crystal & space group & system & method & remark & result & experimental value \\
\hline
K2PtCl6-type Rb$_{2}$ZrCl$_{6}$ & - & - & r2SCAN+rVV10 & - & m$_{e}$* 2.30 mₑ & - \\
Rb4Np3PuO12 & C2/m & 237Np Mössbauer spectrum & r2SCAN meta-GGA & - & average Mössbauer isomer shift (IS) referenced to NpAl$_{2}$ -43 mm/s & - \\
KBaYB$_{6}$O$_{12}$ & R3 & - & r2SCAN meta-GGA & - & avg. Bader charge (K) 0.89 e; avg. Bader charge (Ba) 1.70 e; avg. Bader charge (Y) 2.33 e; avg. Bader charge (B) 2.42 e; avg. Bader charge (O) -1.62 e & - \\
Hf$_{2}$ZrPdCu$_{2}$Al$_{3}$ & Amm2 & - & r2SCAN meta-GGA & - & intraband plasma frequency 2.77 eV; v$_{F}$,rms 3.56 ×10⁵ m/s; ρ$_{0λ}$ product 24.0 ×10⁻¹⁶ Ω m²; minimum plasma frequency 1.93 eV; highest plasma frequency ω$_{p}$ in any direction 3.89 eV; ρλ along the most favorable axis 13.2 ×10⁻¹⁶ Ω m² & - \\
LuCuSi & P6$_{3}$/mmc & - & r2SCAN meta-GGA & - & K$_{0}$ 106 GPa & - \\
Nb$_{2}$PdS$_{6}$ & C2/m & electrons in the conduction band & r2SCAN + spin-orbit coupling & The undoped crystal's own electrons and holes change the coefficient by 10 μV/K or more up to 10²¹ per cm³ at 300 K, up to 10²¹ at 600 K and up to 10²¹ at 900 K, and the second set's often at heavier doping and lower temperature too. Those values hang on the overlap, and on giving electrons and holes the same relaxation time. r2SCAN can close a real gap. HSE06 gives these bands a gap of 0.01 eV & (S²σ/τ)_max at T = 300 K 2.0 ×10¹⁰ W/(m K² s); (S²σ/τ)_max at T = 600 K 2.9 ×10¹⁰ W/(m K² s); (S²σ/τ)_max at T = 900 K 4.9 ×10¹⁰ W/(m K² s) & - \\
Li$_{3}$PaTi$_{4}$O$_{12}$ & Im$\bar{3}$ & - & r2SCAN meta-GGA & - & atomic volume 10 A^3/atom & - \\
Sr$_{3}$B$_{6}$O$_{11}$F$_{2}$ & P2$_{1}$ & - & r2SCAN meta-GGA & - & vibrational frequency with the highest IR intensity 932 cm^-1; intensity of the strongest IR band 1879 km/mol; IR intensity summed over all modes 17090 km/mol; frequency of the highest polar LO mode 1446 cm^-1 & - \\
CaNiIn$_{2}$ & Cmcm & - & r2SCAN meta-GGA & - & wavelength at the reflectance minimum 650 nm; dip reflectivity R$_{dip}$ 48 % & - \\
La$_{10}$NiSb$_{5}$ & Pmc2$_{1}$ & - & r2SCAN+rVV10 & - & magnetization M 0.1 μB/atom & - \\
Te4O9 & R-3 & - & r2SCAN and r2SCAN+rVV10 & - & frequency of the highest polar LO mode 810 cm^-1 & - \\
CaAg$_{5}$ & F$\bar{4}$3m & - & r2SCAN meta-GGA & - & mass density 8.061 g/cm³; avg. NN distance r$_{NN}$ 2.916 Å; lattice parameter along the a axis 7.816 Å; average bond length from Ag to its 6 closest atoms 2.858 Å & - \\
Gd$_{2}$Zr$_{2}$O$_{7}$ & P2$_{1}$/c & - & r2SCAN meta-GGA & - & average Bader volume per Gd atom 14.8 Å3; average Bader volume per Zr atom 10.6 Å3; average Bader volume per O atom 14.3 Å3 & - \\
MgZnSe$_{2}$ & Pmn2$_{1}$ & Li replacing Zn (Li$_\text{Zn}$), at the chemical potential limit most favorable to the defect & r2SCAN+rVV10 with HSE06 band edges & further charges may be stable & defect formation energy ΔH$_{D}$,q (q = +1, E$_{F}$ = E$_{V}$) 1.59 eV; defect formation energy ΔH$_{D}$,q (q = 0, E$_{F}$ = E$_{V}$) 1.02 eV; defect formation energy ΔH$_{D}$,q (q = -1, E$_{F}$ = E$_{V}$) 1.61 eV & - \\
LaNiSn & P4/nmm & - & optB88-vdW & - & theoretical band gap 0.0 eV & LaNiSn (Pnma): band gap 0 eV (a metal, no gap) \\
C10H30N4NiO6 & P-1 & - & r2SCAN+rVV10 & - & elastic constant C$_{11}$ 34.8 GPa; elastic constant C$_{12}$ 9.5 GPa; elastic constant C$_{13}$ 6.4 GPa; elastic constant C$_{22}$ 23.4 GPa; elastic constant C$_{23}$ 11.2 GPa; elastic constant C$_{33}$ 27.1 GPa & - \\